Simulation summary

cubic PtAsP [P213] by r2SCAN+SOC (remark: The undoped crystal's own electrons and holes change the coefficient by 10 μV/K or more up to 10¹⁸ per cm³ at 900 K, and the second set's often at heavier doping and lower temperature too. Those values hang on the gap, and on giving electrons and holes the same relaxation time. r2SCAN usually makes a gap too narrow. HSE06 gives these bands a gap of 1.10 eV) => intrinsic S at 600 K 83 μV K⁻¹, intrinsic S at 900 K 136 μV K⁻¹
gamma-Si3N4 [Fd-3m] by r2SCAN+D3(BJ) => V/N 8.2 Å3/atom; vs experimental value: Si3N4 (P63/m): volume 10.40 Å³/atom (295 K, diffraction)
Cu3Au-type Pt3Cd by SG4 (remark: doubtful: differences from other cells or methods may come from unequal k-meshes, smearings or other settings) => lowest ω_opt(Γ) (< 0 if imaginary) 118.5 cm^-1
rhombohedral Y4Ir2Ag [R-3m] by r²SCAN => DOS at the Fermi level (SOC included) 0.60 per eV per atom
ScPd2Ga/Ga2AsP(001) by r²SCAN => interface energy per unit area 0.75 J/m²
LiSiON [Pca21] by r²SCAN => strongest infrared line wavenumber 834 cm^-1, integrated intensity of the strongest infrared absorption band 801 km/mol, total intensity of the IR-active modes 3273 km/mol, highest LO frequency of the IR-active modes 1110 cm^-1
I4/mcm Ta2Ni(211) on Fm-3m NbN(100) by r2SCAN+rVV10 => work of separation per unit area 3.51 J/m², minimum distance across the interface d_min 2.09 Å, work function of Ta2Ni minus that of NbN 1.10 eV
rhombohedral NaSr3SbO6 [R-3c], T = 300 K by r²SCAN => intragranular κ_lat along the a axis (grain size 100 nm) 3.2 W/(m K), single-grain lattice thermal conductivity κl (b axis, 100 nm grain) 3.2 W/(m K), κL along c in a single 100 nm grain 3.8 W/(m K)
tetragonal MgRuSn4 [I4/mcm] by r²SCAN => Δa/a (%) per 1% ΔV/V 0.34, percentage change in lattice constant c for a volume change of 1% 0.33
monoclinic ordered AgInSe0.5S1.5 [C2], antisite Ag on the In sublattice, under the most favorable growth conditions for the defect by r2SCAN+rVV10 with HSE06 band edges (remark: further charges may be stable) => E_form at the VBM (q = 0) 1.76 eV, E_form at the VBM (q = -1) 2.00 eV, E_form at the VBM (q = -2) 3.12 eV
trigonal TlNpTiCl6 [P-31c] by r2SCAN+U => minimum Ti–Cl interatomic distance 2.58 Å, minimum Np–Cl interatomic distance 2.76 Å, minimum Tl–Cl interatomic distance 3.21 Å
trigonal BaPb2S3 [P-3m1] by vdW-DF-cx (remark: doubtful) => harmonic average of the effective mass of holes over crystal directions 0.308 m0
AlB2N3 [P3m1], +1% uniaxial strain along [11-20], other dimensions held by HSE06 => calculated minimum direct band gap 5.734 eV
rhombohedral PbSnTe2 (0001) [R-3m], half a layer of Pb termination above Te by r2SCAN+rVV10 => tensile surface stress τ averaged over in-plane directions 0.3 N/m
orthorhombic Ni3Zn [Pmmn] by r²SCAN => spectral width of the hyperbolic regime 0.00 eV, average interband contribution to Im(ε) in the 800–2500 nm range 45
Na3Ca2TaSe6 [C2/m] by HSE06 => calculated direct gap Eg^dir 1.93 eV, calculated Eg (with SOC) 1.53 eV, calculated direct band gap with SOC 1.71 eV
Ca2PbSnO6 [P21/c] by PBEsol => direction-averaged optical dielectric constant 5.230, mean long-wavelength refractive index 2.287
monoclinic CaSiO2 [P21] by r²SCAN => ρ 2.83 g/cm³, formation energy with respect to competing phases 73 meV/atom, cohesive energy of the solid 5.95 eV atom⁻¹
cubic NiAl7 [Fm-3m] by rSCAN (remark: doubtful: the k-mesh, or the interpolation on it, may be too coarse) => average DOS within approximately ±0.2 eV of the Fermi level 0.452 states/eV per atom
monoclinic UGeSe4 [P2/m] by HSE06 => calculated bandgap energy 0.81 eV
Sr4SnSi3 [Pmm2] by r²SCAN => tin 5s occupation number per atom 1.5, barycentre of the filled part of the Sn 5s band referenced to the Fermi energy -7.64 eV, tin 5p occupation number per atom 3.6, barycentre of the filled part of the Sn 5p band referenced to the Fermi energy -2.40 eV, silicon 3p occupation number per atom 3.6, barycentre of the filled part of the Si 3p band referenced to the Fermi energy -2.41 eV
Fe4OF6 [C2/c] by r2SCAN+U shifted to the HSE06 gap => E_onset (direct absorption, α = 1/μm) 4.03 eV, calculated absorption onset energy minus bandgap 0.94 eV, E_onset (direct absorption, α = 10/μm) 5.44 eV, optical absorption coefficient for vertical transitions at a wavelength of 589 nm 0.00 per μm, photovoltaic efficiency limit of a 0.5 μm film from direct optical transitions 0.2 %
cubic Ti8ON7 [Fm-3m], neutral Ti vacancy, 24e site (0.26, 0, 0), under Ti-rich conditions by r²SCAN => defect formation energy 2.35 eV
monoclinic NpAsTe [P21/m] by r2SCAN+rVV10 => closest As–As contact distance 2.74 Å, minimum Np–As interatomic distance 3.07 Å, minimum Np–Te interatomic distance 3.13 Å